DFT results

rhombohedral Ni2MnTi3(PO4)6 in R3, rhombohedral
functional: r2SCAN+U
remark: without LO-TO splitting
highest-frequency Γ mode without LO–TO splitting: 1254 cm-1

tetragonal YBaCuFeO5 in P4mm, tetragonal
functional: PBEsol
remark: not the ground state; without LO-TO splitting
highest-frequency Γ mode without LO–TO splitting: 588 cm-1
observed: YBaCuFeO5 (alloy, P4/mmm): highest zone-centre phonon 675 cm⁻¹ (300 K, Raman)

monoclinic Nb2Mo3O14 in P21/m, monoclinic
functional: r2SCAN+U
remark: without LO-TO splitting
highest-frequency Γ mode without LO–TO splitting: 1036 cm-1

monoclinic ordered Rb0.5Na0.5Li3SiO4 in C2/m, monoclinic
functional: r2SCAN
remark: has imaginary modes; without LO-TO splitting
highest-frequency Γ mode without LO–TO splitting: 940 cm-1

CsCl-type CsI
functional: BEEF-vdW
remark: without LO-TO splitting
highest-frequency Γ mode without LO–TO splitting: 48 cm-1
observed: highest zone-centre phonon 63.71 cm⁻¹ (measured phonon dispersion)

YTeH in P63/mmc
functional: PET-OMat-S (machine-learned potential)
remark: without LO-TO splitting
highest-frequency Γ mode without LO–TO splitting: 898 cm-1

cubic ScPdNi4 in F-43m, cubic, +3% strain along [110], no Poisson relaxation
functional: SevenNet-0 (machine-learned potential)
remark: without LO-TO splitting
highest-frequency Γ mode without LO–TO splitting: 318 cm-1

trigonal Fr3HBr2 in P-3m1, trigonal
functional: PBEsol
remark: without LO-TO splitting
highest-frequency Γ mode without LO–TO splitting: 520 cm-1

beta-MoB in Cmcm, orthorhombic
functional: r2SCAN
remark: without LO-TO splitting
highest-frequency Γ mode without LO–TO splitting: 695 cm-1

tetragonal Rb2TeCl4I2 in I4/m, tetragonal, constrained to the Cs2TeCl4I2 lattice
functional: r2SCAN
remark: without LO-TO splitting
highest-frequency Γ mode without LO–TO splitting: 258 cm-1

tetragonal MgLaCuGa2 in I-4m2, tetragonal
functional: PBEsol
remark: without LO-TO splitting
highest-frequency Γ mode without LO–TO splitting: 281 cm-1

hexagonal ScRbO2 in P63/mmc, hexagonal
functional: PBEsol+U
remark: without LO-TO splitting
highest-frequency Γ mode without LO–TO splitting: 590 cm-1